We ran DFT-r2SCAN on Sc2NiZn (P4/mmm) and found that its principal component of the electric field gradient at the scandium site is 0.05 ×10²¹ V/m², its quadrupole asymmetry parameter for scandium is 0.00, its abs(CQ) for Sc is 0.247 MHz, its highest nuclear quadrupole resonance frequency of scandium is 0.053 MHz, its principal component of the electric field gradient at the nickel site is -0.40 ×10²¹ V/m² and its quadrupole asymmetry parameter for nickel is 0.00. When Mg4Ag2Ga5 (P2/m) is calculated with DFT-r2SCAN, the compression modulus is 64 GPa. When Cd5Sn3Se8 (R-3m) ((0001)-plane biaxial strain: +1.5%) is calculated with DFT-r2SCAN, the lowest zone-center optical phonon frequency (negative if imaginary) is 38.31 cm-1. We ran DFT-r2SCAN on Ca5AgZn4 (P4/mmm) and found that its cell volume per atom is 24.5 Å3/atom. When In3AsS3 (P2_1/m) is calculated with DFT-r2SCAN, the electronic density of states near the Fermi level (within about 0.4 eV) is 0.120 states/eV per atom, the VRH shear modulus G is 28.19 GPa, the Young's modulus (Voigt–Reuss–Hill average) is 72.29 GPa, the νH is 0.282, the longitudinal sound speed in the polycrystalline material is 4.200 km s⁻¹ and the shear sound speed (polycrystalline) is 2.314 km s⁻¹. We ran r2SCAN+rVV10 on Sc(0001)/VB(111) and found that its W_sep is 3.83 J/m², its adhesion work (no more than twice the surface energy of the metal) is 3.00 J/m², its contact angle is 0 deg and its interlayer distance at the interface is 1.87 Å. We ran DFT-r2SCAN on BaRu2Ge2 (Fddd) and found that its cell volume per atom is 21.6 Å3/atom. When GeNb2O6 (R3m) (300 K) is calculated with DFT-r2SCAN, the κph ∥ a is 2.1 W m⁻¹ K⁻¹, the κL,b is 2.1 W m⁻¹ K⁻¹ and the κL along c is 1.9 W m⁻¹ K⁻¹. When lithium replacing beryllium in CdBeSe2 (Pna2_1) (at the allowed chemical potentials that minimize its formation energy) is calculated with r2SCAN with HSE06 band edges (remark: further charges may be stable), the defect formation energy E^f for a mid-gap Fermi level is 0.03 eV. We ran DFT-r2SCAN on LaGaAl2 (Ama2) and found that its number of 5d electrons per lanthanum atom in filled states is 2.4, its occupied La 5d band centre relative to EF is -1.89 eV, its number of 4f electrons per lanthanum atom in filled states is 0.1, its occupied La 4f band centre relative to EF is -1.29 eV, its number of 4s electrons per gallium atom in filled states is 1.1 and its occupied Ga 4s band centre relative to EF is -5.91 eV. When NiAl(110) on ZrSi(111) (FeB structure) is calculated with r2SCAN+rVV10, the W_sep is 2.69 J/m², the adhesion work (no more than twice the surface energy of the metal) is 2.69 J/m², the contact angle is 70 deg and the interlayer distance at the interface is 1.22 Å. We ran r2SCAN+rVV10 with HSE06 band edges on Se vacancy in DyPSe3S (P-1) (site 2i at 0.07 0.04 0.73, in the growth that favours it most) (remark: further charges may be stable) and found that its formation energy at the VBM for charge state +2 is 0.55 eV, its formation energy at the VBM for charge state +1 is 0.64 eV and its formation energy at the VBM for charge state 0 is 1.11 eV. We ran r2SCAN+rVV10 on Pt2SnBi3 (Pm) and found that its interband ε2 at 3 eV is 17 and its interband ε2 at 5 eV is 6.8. When the (130) surface of HfZr5N3 (Cmmm) (ending in HfZr2 over 3 N) is calculated with DFT-r2SCAN, the E_vac − EF is 3.45 eV. When Pd5Se8 (F-43m) is calculated with r2SCAN+rVV10, the compression modulus is 65 GPa. When Rb2Bi(ClO4)5 (P-1) is calculated with DFT-r2SCAN, the energy above the convex hull is 132 meV per atom, the crystal binding energy relative to isolated atoms is 2.79 eV atom⁻¹, the density ρ is 3.35 g/cm3 and the ΔHf (incl. SOC) is -0.374 eV atom⁻¹. When SrCuTaS4 (P21/m) is calculated with r2SCAN+rVV10, the principal component of the electric field gradient at the strontium site is -3.25 ×10²¹ V/m², the quadrupole asymmetry parameter for strontium is 0.78, the abs(CQ) for Sr is 24.0 MHz, the highest nuclear quadrupole resonance frequency of strontium is 3.79 MHz, the principal component of the electric field gradient at the copper site is 3.14 ×10²¹ V/m² and the quadrupole asymmetry parameter for copper is 0.61. When a molybdenum self-interstitial in ZrMo2O8 (C2/m) is calculated with r2SCAN+rVV10 with HSE06 band edges (remark: further charges may be stable), the FWHM at 300 K of the luminescence from electron capture by a centre of charge +5 is 0.69 eV. We ran r2SCAN+rVV10 on C6H4BrNO3 (P21/c) (at 3 GPa) and found that its cell volume per atom is 10.0 Å3/atom. Experimentally, C6H4BrNO3 (P21/c) at ambient pressure has a volume of 12.58 Å³/atom (293 K, diffraction). We ran DFT-r2SCAN on a (100)-oriented kyanite-type Al2GeO5 surface (P-1) (terminated by O (out of AlO2), with AlO (out of AlO2) and O beneath) and found that its specific surface energy is 1.75 J/m². When calcium replacing hafnium complexed with scandium replacing hafnium in m-HfO2 is calculated with PBE0 (remark: the host may rearrange around Ca_Hf–Sc_Hf(0); the host may rearrange around Ca_Hf(0)), the pairing energy (positive = bound) for Ca_Hf× + Sc_Hf× → (Ca_Hf-Sc_Hf)× is 0.83 eV. We ran r2SCAN+rVV10 on C30H26MnN4O4S2 (P-1) and found that its abs(CQ) for S is 34.5 MHz and its highest nuclear quadrupole resonance frequency of sulfur is 17.2 MHz. When Ag5Au6Zn (C2/m) is calculated with DFT-r2SCAN, the position of the reflectivity dip is 420 nm and the minimum reflectance of the dip is 35 %. We ran DFT-r2SCAN on AgBiZnO4 (Imma) and found that its perceptual lightness L* is 49, its CIELAB a* is 0.00, its b* value is 15 and its chroma (C*ab) is 15.